First-principles data

* Ni7Fe22O40 (C2): r2SCAN+U max. atomic moment 3.96 Bohr magnetons, saturation magnetisation μ_0M_s 0.38 T, FM stabilisation energy against the most favourable competing order -226 meV per magnetic atom
* PbIn2S4 (Pnma): r2SCAN shifted to the HSE06 gap n<sub>∞</sub> 2.94, electronic dielectric constant 8.66, 589 nm refractive index 3.30, birefringence in the long-wavelength limit 0.016, birefringence value (Δn) at λ = 589 nm 0.056, threshold energy for direct absorption of 1 per micrometer 2.52 eV
* Y<sub>2</sub>Sc<sub>2</sub>CBi<sub>2</sub> (I4/mmm, No. 139): r2SCAN absorptive part of the interband relative permittivity at 3 eV 13, absorptive part of the interband relative permittivity at 5 eV 11
* LaCoCuGa2 (P4/nmm): r2SCAN + spin-orbit coupling Co orbital magnetic moment (spin quantization axis along c) 0.092 Bohr magnetons, Cu orbital magnetic moment (spin quantization axis along c) 0.000 Bohr magnetons, Co orbital magnetic moment (spin quantization axis along a) 0.094 Bohr magnetons
* PtNa<sub>2</sub>O<sub>3</sub> (Fddd, No. 70), p-type conduction: HSE06 + spin-orbit coupling thermoelectric power (TEP) at 600 K with doping of 1e+18 per cubic centimetre 780 μV K⁻¹, thermoelectric power (TEP) at 600 K with doping of 1e+19 per cubic centimetre 581 μV K⁻¹, thermoelectric power (TEP) at 600 K with doping of 1e+20 per cubic centimetre 383 μV K⁻¹, thermoelectric power (TEP) at 600 K with doping of 1e+21 per cubic centimetre 189 μV K⁻¹
* C8H13CuN5O7 (P-1): r2SCAN+rVV10 energy above the ground-state hull 154 meV atom⁻¹, cohesive energy E<sub>c</sub> 4.66 eV atom⁻¹, density 1.96 g cm⁻³
* CsLiMoO4 (P63): r2SCAN first-neighbor distance r(Mo–O) 1.77 Å, first-neighbor distance r(Li–O) 1.94 Å, first-neighbor distance r(Cs–O) 3.09 Å
* AlGa<sub>7</sub>S<sub>8</sub> (P3m1, No. 156), +1% uniaxial strain along [11-20], other dimensions held: rVV10 energy relative to the unstrained structure 0.733 meV atom⁻¹, uniaxial stress (tension positive) 1.039 GPa
* NiAg<sub>3</sub>Na<sub>3</sub>F<sub>8</sub> (R-3m, No. 166): HSE06 calculated direct band gap 3.72 eV
* C<sub>16</sub>H<sub>14</sub>BaO<sub>8</sub> (C2/c, No. 15): r2SCAN+rVV10 energy above the ground-state hull 186 meV atom⁻¹, cohesive energy E<sub>c</sub> 5.22 eV atom⁻¹, density 1.92 g cm⁻³
* Ba<sub>2</sub>GeAl (R3m, No. 160): PBEsol DOS near E<sub>F</sub> (about ±0.2 eV) 0.889 states/eV per atom, average electron speed at the Fermi level 3.023 10⁵ m/s, G<sub>H</sub> 10.35 GPa, Hill Young's modulus E<sub>H</sub> 26.51 GPa, elastic stiffness coefficient c<sub>11</sub> 56.27 GPa, elastic stiffness coefficient c<sub>12</sub> 15.44 GPa
* Fe2P-type Pt<sub>2</sub>Ge: r2SCAN a-axis lattice constant 6.724 Å, cell parameter along the c axis 3.558 Å [experiment: a = 6.68, c = 3.53 Å (Fe2P type)]
* CuPdSr<sub>3</sub> (P2<sub>1</sub>/m, No. 11): r2SCAN ρλ along the worst axis 27.8 ×10⁻¹⁶ Ω m²
* PON (Cc): r2SCAN elastic stiffness constant C<sub>11</sub> 104 GPa, elastic stiffness constant C<sub>12</sub> 2.8 GPa, elastic stiffness constant C<sub>13</sub> 45.5 GPa, elastic stiffness constant C<sub>22</sub> 111 GPa, elastic stiffness constant C<sub>23</sub> 47.2 GPa, elastic stiffness constant C<sub>33</sub> 152 GPa
* MoSr<sub>2</sub>O<sub>5</sub> (P1, No. 1): r2SCAN strongest IR peak position 765 cm⁻¹, integrated intensity of the strongest infrared absorption band 892 km/mol, ΣI_IR 5454 km/mol, ω<sub>LO</sub>,max 899 cm⁻¹
* CaYRh2 (P4/mmm): r2SCAN formation energy from the elements -0.63 eV atom⁻¹
* wolframite-type nickel molybdate (P2/c, No. 13): BLYP (remark: not the ground state) largest single-site spin moment (m<sub>max</sub>) 1.499 Bohr magnetons [experiment: NiMoO4 (C2/m): ordered moment = 1.45 μB (for Ni, 1.5 K, neutron powder diffraction)]
* Sc4GeAsSe2 (P2/m): r2SCAN atomic volume 20.7 A^3/atom
* Pd<sub>6</sub>Fe (C2/m, No. 12): r2SCAN atomic volume 14.6 A^3/atom
* SnPtSe (Pca2<sub>1</sub>, No. 29): r2SCAN + spin-orbit coupling (remark: The undoped crystal's own electrons and holes change the coefficient by 10 μV/K or more up to 10¹⁹ per cm³ at 600 K and up to 10²⁰ at 900 K, and the second set's often at heavier doping and lower temperature too. Those values, of which some even have their sign reversed, hang on the gap, and on giving electrons and holes the same relaxation time. r2SCAN usually makes a gap too narrow. HSE06 gives these bands a gap of 0.67 eV) intrinsic c-axis thermopower at 300 K -513 μV K⁻¹, intrinsic c-axis thermopower at 600 K -272 μV K⁻¹, intrinsic c-axis thermopower at 900 K -186 μV K⁻¹
* C<sub>10</sub>H<sub>20</sub>I<sub>8</sub>S<sub>4</sub> (P-1, No. 2): r2SCAN+rVV10 2p orbital population per C atom (occupied states) 3.2, 1s orbital population per H atom (occupied states) 0.7, centre of gravity of the occupied H 1s states with respect to the top of the valence band -5.85 eV, 3p orbital population per S atom (occupied states) 3.9, 5p orbital population per I atom (occupied states) 5.1, centre of gravity of the occupied I 5p states with respect to the top of the valence band -1.55 eV
* TlAgPtH<sub>6</sub> (P312, No. 149): r2SCAN in-plane (ab) electron effective mass 0.34 mₑ, m<sub>e</sub>* along c 0.37 mₑ
* SnBaTl<sub>2</sub>Se<sub>4</sub> (I-42m, No. 121): r2SCAN+rVV10 electron effective mass 0.71 mₑ
* Sn<sub>4</sub>ZnMg<sub>3</sub>Ba<sub>2</sub> (P-4m2, No. 115): r2SCAN Ba-site V<sub>zz</sub> 3.48 ×10²¹ V/m², Ba quadrupolar asymmetry parameter η<sub>Q</sub> 0.28, unsigned quadrupole coupling constant (QCC) of Ba 19.9 MHz, highest Ba NQR frequency 10.1 MHz, Zn-site V<sub>zz</sub> -0.75 ×10²¹ V/m², Zn quadrupolar asymmetry parameter η<sub>Q</sub> 0.00